Calculated properties

When SrCaS2O8 (Pmmn) is calculated with a hybrid's calculation of manganese's light (HSE06 ΔSCF on r2SCAN+U's structure, scaled to measurement), the luminescence energy of divalent manganese is 2.55 eV.